DFT results

cubic AlSb (110) with a monoclinic Cu2GeSe3 (010) overlayer; r2SCAN+rVV10 with HSE06 band edges; valence offset (film less substrate) 0.29 eV; conduction offset (film less substrate) -0.78 eV
Hf2Cu2Ga3 (Cmcm, no. 63); DFT (r2SCAN); reflectance (450 nm) 46 %; reflectance (550 nm) 53 %; reflectance (633 nm) 51 %; reflectance (650 nm) 51 %
Ba2SmOsO6 (Fm-3m, no. 225); r2SCAN and HSE06 (remark: has imaginary modes); electronic permittivity 4.78; refractive index 2.19; birefringence 0.000; reflectance below the gap 0.139; electronic polarisability 20.2 Å³ per formula unit; highest polar longitudinal frequency 724 cm-1
Cu2HgSnTeSe3 (Cm); r2SCAN+rVV10; mean phonon frequency 125 cm-1; Debye temperature of the mean phonon frequency 239 K; widest phonon gap 7 cm-1; zero point energy 23.2 meV/atom; isochoric specific heat at 298 K 0.237 J/(g K)
ordered Cd0.5Zn0.5O (110) surface (Pmn21, no. 31); DFT (r2SCAN); surface ionization energy 5.55 eV
NiPd4Au (Pmmm, no. 47); DFT (r2SCAN); electrons per atom (filled shells, Ni 3d) 8.6; band centre from the Fermi level (filled shells, Ni 3d) -2.29 eV; electrons per atom (filled shells, Pd 4d) 9.4; band centre from the Fermi level (filled shells, Pd 4d) -2.48 eV; electrons per atom (filled shells, Au 5d) 9.7; band centre from the Fermi level (filled shells, Au 5d) -4.12 eV
LaZn3As3 (Pnma, no. 62), zinc monovacancy, site 4c at 0.43 0.25 0.96, in the growth that favours it most; r2SCAN with HSE06 band edges; formation energy with Fermi level at valence band top (charge 0) 1.09 eV; formation energy with Fermi level at valence band top (charge -1) 1.09 eV; formation energy with Fermi level at valence band top (charge -2) 1.12 eV
La3Ga5SnO14 (P321), Sn vacancy, in the growth that favours it most; r2SCAN with HSE06 band edges (remark: By its imaginary polar vibration the perfect crystal would distort at 0 K, and these numbers are for the undistorted form); formation energy with Fermi level at valence band top (charge +1) 4.69 eV; formation energy with Fermi level at valence band top (charge 0) 6.01 eV; formation energy with Fermi level at valence band top (charge -1) 7.68 eV; formation energy with Fermi level at valence band top (charge -3) 12.25 eV; formation energy with Fermi level at valence band top (charge -4) 14.23 eV
V2SiC (P63/mmc); DFT (r2SCAN); formation energy -0.59 eV per atom
Gd2Ir2O7 (Fd-3m, no. 227); DFT (r2SCAN) (remark: may be too low, without LO-TO splitting); highest phonon frequency 659 cm-1
Er(SO4)(OH) (P21/c, no. 14); hybrid DFT (HSE06) (remark: 4f levels left out); computed least direct gap 7.73 eV
anatase TiO2, interstitial platinum; r2SCAN with HSE06 band edges (remark: further charges may be stable); transition level below conduction band (+5/+4) 3.20 eV; transition level above valence band (+4/+2) 1.81 eV; transition level below conduction band (+4/+2) 1.83 eV
Ra2CuWO6 (I4/mmm); DFT (r2SCAN); energy above hull 29 meV/atom; cohesive energy 5.60 eV/atom; density 9.29 g/cm³; formation energy with spin-orbit coupling -2.407 eV/atom
Mo2Rh6Pt (C2/m, no. 12); DFT (r2SCAN); colour CIELAB (L*) 88; colour CIELAB (a*) 0.00; colour CIELAB (b*) 0.00; colour CIELAB (C*) 0.00
andalusite (Al2SiO5), manganese incorporated on the aluminum sublattice, site 4e at 0 0 0.24, in the growth that favours it most; r2SCAN with HSE06 band edges; formation energy with Fermi level at valence band top (charge +1) -1.99 eV; formation energy with Fermi level at valence band top (charge 0) 0.10 eV; formation energy with Fermi level at valence band top (charge -1) 4.57 eV
CaIn2O4 (Fd-3m, no. 227); hybrid DFT (HSE06); computed band gap 3.56 eV; vs experiment: CaIn2O4 (orthorhombic, Pnma): band gap 3.88 eV (powder, diffuse reflectance)
Ni5O6 (131) surface (C2/m, no. 12), O-terminated, with Ni5O4 beneath; DFT (r2SCAN); surface energy 1.07 J/m²
HfZrPtS6 (P3m1, no. 156); r2SCAN+D3(BJ); lowest optical phonon at the zone centre (negative if imaginary) 22.92 cm⁻¹
NaBi(IO3)4 (Cc); r2SCAN+rVV10; formation energy -0.71 eV per atom
CaMnTi(PO4)3 (Cc, no. 9); r2SCAN+U; rms displacement at 298 K (Ca, a) 0.123 Å; rms displacement at 298 K (Ca, b) 0.122 Å; rms displacement at 298 K (Ca, c) 0.088 Å; rms displacement at 298 K (Mn, a) 0.076 Å; rms displacement at 298 K (Mn, b) 0.080 Å; rms displacement at 298 K (Mn, c) 0.067 Å
Ba2BiInS5 (010) surface (Cmc21, no. 36), S-terminated, with S beneath, from the bulk band edges; r2SCAN+rVV10; surface electron affinity 4.29 eV
MgPt2Zn6 (C2/m, no. 12); DFT (r2SCAN); resistivity times mean free path along worst axis 14.8 ×10⁻¹⁶ Ω m²
YB3O6 (Ibam, no. 72); DFT (r2SCAN); bulk over shear modulus 2.49; longitudinal sound speed 7.97 km/s; transverse sound speed 4.08 km/s; mean sound speed 4.57 km/s; Debye temperature 636 K; minimum lattice thermal conductivity 2.0 W/(m K)
Hf6CuSb2 (P-62m, no. 189); DFT (r2SCAN); mean interband ε2 from 800 to 2500 nm 26
Ta2CoAl3 (R-3m); DFT (r2SCAN); states at Fermi level with spin-orbit coupling 0.31 per eV per atom; cohesive energy with spin-orbit coupling 5.51 eV/atom
YBr2F (P63/mmc, no. 194); hybrid DFT (HSE06); computed band gap 4.95 eV
KLiTiTe3 (P21/m, no. 11); r2SCAN+rVV10; quadrupole coupling size (Li) 0.029 MHz; highest NQR line (Li) 0.014 MHz; field gradient Vzz (Ti) -1.46 ×10²¹ V/m²; field gradient's asymmetry (Ti) 0.28; quadrupole coupling size (Ti) 8.72 MHz; highest NQR line (Ti) 1.85 MHz
MgSn(BO3)2 (R-3), electrons; HSE06 + spin-orbit coupling; Seebeck coefficient at 300 K (doping 1e+18 per cm³) -454 μV/K; Seebeck coefficient at 300 K (doping 1e+19 per cm³) -260 μV/K; Seebeck coefficient at 300 K (doping 1e+20 per cm³) -98 μV/K; Seebeck coefficient at 300 K (doping 1e+21 per cm³) -29 μV/K
YCuMnTe3 (Cmcm, no. 63), 2D slab, 2 layers; rVV10; cleavage energy 0.38 J/m²
Ag2NiGaF7 (Imma); r2SCAN+U; Neel temperature 14 K; mean field temperature 30 K; Curie Weiss temperature -30 K; magnon bandwidth 7.9 meV; fastest magnon speed 4.0 km/s; slowest magnon speed 1.7 km/s
SrGe2P2 (P42mc), at 600 K; DFT (r2SCAN); cubic forces at classical thermal displacements percent of harmonic 26; four phonon percent of heat carrying phonons scattering 24; tunnelling percent of conductivity 33
Zr11VO24 (P1, no. 1); r2SCAN+U; field gradient Vzz (V) 9.62 ×10²¹ V/m²; field gradient's asymmetry (V) 0.28; quadrupole coupling size (V) 12.1 MHz; highest NQR line (V) 2.57 MHz